Calculated properties

compound & symmetry & system & method & magnetic moment [μB/atom] & experimental value \\
\hline
CsPbF3 & P4mm & - & r²SCAN+rVV10 & 0.0 & - \\
Nb$_{4}$MoSb$_{4}$ & I4/m & - & DFT (r2SCAN) & 0.0 & - \\
CuNi$_{3}$ & I4/mmm & pressurized to 6 GPa & DFT (PBEsol) & 0.4 & - \\
EuAg4Sb2 & R-3m & - & DFT (r2SCAN) & 1.0 & saturation moment per atom = 0.9857 μB (trigonal CaCu4P2-type, single crystal, in a saturating field, 2 K, VSM magnetisation) \\
Cs5GdO4 & P42/n & - & DFT (PBE) & 0.7 & - \\
La$_{2}$RhAs & R$\bar{3}$m & - & r²SCAN+rVV10 & 0.0 & - \\
Bi$_{2}$NiTiO$_{6}$ & P2$_{1}$/c & - & r²SCAN+U & 0.0 & - \\
Al$_{2}$ZrTe$_{4}$Br$_{2}$ & P$\bar{3}$m1 & - & r²SCAN+D4 & 0.0 & - \\
CaTiF$_{4}$ & I4$_{1}$/amd & - & r²SCAN+U & 0.3 & - \\
LiLuCl$_{4}$ & I4$_{1}$/a & - & r²SCAN+D4 & 0.0 & - \\
LaCdIn & P$\bar{6}$2m & - & DFT (r2SCAN) & 0.0 & - \\
potassium sulfocyanide & Cm & - & DFT (r2SCAN) & 0.0 & - \\
Li$_{3}$Ni$_{4}$RuO$_{8}$ & R$\bar{3}$m & - & DFT (r2SCAN) & 0.1 & - \\
CsTl$_{4}$F$_{5}$ & R$\bar{3}$m & - & hybrid DFT (HSE06) & 0.0 & - \\
trirubidium phosphide & P6$_{3}$/mmc & - & LAK & 0.0 & - \\
RbMnFeF$_{6}$ & F$\bar{4}$3m & - & hybrid DFT (HSE06) & 0.0 & - \\